DFT results

crystal & symmetry & case & experiment & functional & result \\
\hline
Ba2CuWO6 & I4/mmm & - & Ba2CuWO6 (I4/m): highest zone-centre phonon 836.5 cm⁻¹ (polycrystal, 295 K, Raman) & harmonic phonons (r²SCAN, with PBE+U's Born charges) & vibrational entropy at 298 K by r2SCAN 243 J/(mol K); lowest phonon among the waves that double the cell (negative if imaginary) by r2SCAN 64 cm⁻¹; highest phonon at Γ without the LO shift by r2SCAN 820 cm⁻¹; mean phonon frequency by r2SCAN 301 cm⁻¹; zero-point energy by r2SCAN 56.1 meV per atom; most imaginary phonon (negative, or 0 if there is none) by r2SCAN 0 cm⁻¹ \\
1T-ZrTe2 & P-3m1 & - & standard entropy 124.2 J/(mol K) (298.15 K, low-temperature calorimetry) & r²SCAN+D4, harmonic & vibrational entropy at 298 K by r2SCAN 127.5 J/(mol K); lowest phonon among the waves that double the cell (negative if imaginary) by r2SCAN 22 cm⁻¹; ratio of the lowest phonon gap's upper edge to its lower (1 if there is no gap) by r2SCAN 1; highest phonon at Γ without the LO shift by r2SCAN 213 cm⁻¹; lowest optical phonon at Γ (negative if imaginary) by r2SCAN 103 cm⁻¹; mean phonon frequency by r2SCAN 112 cm⁻¹ \\
Cs2TeI6 & Fm-3m & - & - & r²SCAN+rVV10, harmonic & vibrational entropy at 298 K by r2SCAN 524.7 J/(mol K); lowest phonon among the waves that double the cell (negative if imaginary) by r2SCAN 17 cm⁻¹; highest phonon at Γ without the LO shift by r2SCAN 160 cm⁻¹; mean phonon frequency by r2SCAN 66 cm⁻¹; zero-point energy by r2SCAN 12.2 meV per atom; ratio of the lowest phonon gap's upper edge to its lower (1 if there is no gap) by r2SCAN 1.5 \\
Rb2K2CdP2 & R-3m & - & - & r²SCAN+rVV10, harmonic & vibrational entropy at 298 K by r2SCAN 318.5 J/(mol K); lowest phonon among the waves that double the cell (negative if imaginary) by r2SCAN 26 cm⁻¹; highest phonon at Γ without the LO shift by r2SCAN 346 cm⁻¹; mean phonon frequency by r2SCAN 114 cm⁻¹; zero-point energy by r2SCAN 21.3 meV per atom; ratio of the lowest phonon gap's upper edge to its lower (1 if there is no gap) by r2SCAN 1.72 \\
perovskite LiNiH3 & - & - & - & r²SCAN, harmonic & vibrational entropy at 298 K by r2SCAN 60.5 J/(mol K); lowest phonon among the waves that double the cell (negative if imaginary) by r2SCAN 135 cm⁻¹; highest phonon at Γ without the LO shift by r2SCAN 1735 cm⁻¹; mean phonon frequency by r2SCAN 698 cm⁻¹; zero-point energy by r2SCAN 129.9 meV per atom; most imaginary phonon (negative, or 0 if there is none) by r2SCAN 0 cm⁻¹ \\
half-Heusler YPdSb & - & - & - & r²SCAN+rVV10, harmonic & vibrational entropy at 298 K by r2SCAN 112.5 J/(mol K); lowest phonon among the waves that double the cell (negative if imaginary) by r2SCAN 78 cm⁻¹; highest phonon at Γ without the LO shift by r2SCAN 178 cm⁻¹; mean phonon frequency by r2SCAN 135 cm⁻¹; zero-point energy by r2SCAN 25.0 meV per atom; ratio of the lowest phonon gap's upper edge to its lower (1 if there is no gap) by r2SCAN 1.13 \\
orthorhombic Cu2GeSe3 & - & element: Ge & standard entropy 223.4 J/(mol K) (298 K, EMF) & r²SCAN+rVV10, harmonic & vibrational entropy at 298 K by r2SCAN 221.4 J/(mol K); mean frequency of Ge's vibrations by r2SCAN 179 cm⁻¹; mean force constant of Ge by r2SCAN 165 N/m \\
BaAlGeH & P3m1 & - & highest zone-centre phonon 1250 cm⁻¹ (powder, infrared and inelastic neutron scattering) & r²SCAN, harmonic & vibrational entropy at 298 K by r2SCAN 108.0 J/(mol K); lowest phonon among the waves that double the cell (negative if imaginary) by r2SCAN 70 cm⁻¹; highest phonon at Γ without the LO shift by r2SCAN 1320 cm⁻¹; mean phonon frequency by r2SCAN 380 cm⁻¹; zero-point energy by r2SCAN 70.8 meV per atom; most imaginary phonon (negative, or 0 if there is none) by r2SCAN 0 cm⁻¹ \\
gillardite (Cu3Ni(OH)6Cl2) & - & - & - & r²SCAN, harmonic & vibrational entropy at 298 K by r2SCAN 292 J/(mol K); lowest phonon among the waves that double the cell (negative if imaginary) by r2SCAN 48 cm⁻¹; highest phonon at Γ without the LO shift by r2SCAN 3507 cm⁻¹; mean phonon frequency by r2SCAN 769 cm⁻¹; zero-point energy by r2SCAN 143.1 meV per atom; most imaginary phonon (negative, or 0 if there is none) by r2SCAN 0 cm⁻¹ \\
ThRhSb & F-43m & - & - & r²SCAN+rVV10, harmonic & vibrational entropy at 298 K by r2SCAN 123.9 J/(mol K); lowest phonon among the waves that double the cell (negative if imaginary) by r2SCAN 73 cm⁻¹; highest phonon at Γ without the LO shift by r2SCAN 152 cm⁻¹; mean phonon frequency by r2SCAN 115 cm⁻¹; zero-point energy by r2SCAN 21.4 meV per atom; ratio of the lowest phonon gap's upper edge to its lower (1 if there is no gap) by r2SCAN 1 \\
YNiSb & F-43m & - & - & r²SCAN+rVV10, harmonic & vibrational entropy at 298 K by r2SCAN 102.6 J/(mol K); lowest phonon among the waves that double the cell (negative if imaginary) by r2SCAN 97 cm⁻¹; highest phonon at Γ without the LO shift by r2SCAN 202 cm⁻¹; mean phonon frequency by r2SCAN 154 cm⁻¹; zero-point energy by r2SCAN 28.6 meV per atom; ratio of the lowest phonon gap's upper edge to its lower (1 if there is no gap) by r2SCAN 1.04 \\
Cs2Rb3AgSb2 & R3m & - & - & r²SCAN+rVV10, harmonic & vibrational entropy at 298 K by r2SCAN 453.6 J/(mol K); lowest phonon among the waves that double the cell (negative if imaginary) by r2SCAN 11 cm⁻¹; highest phonon at Γ without the LO shift by r2SCAN 187 cm⁻¹; mean phonon frequency by r2SCAN 66 cm⁻¹; zero-point energy by r2SCAN 12.4 meV per atom; ratio of the lowest phonon gap's upper edge to its lower (1 if there is no gap) by r2SCAN 1.22 \\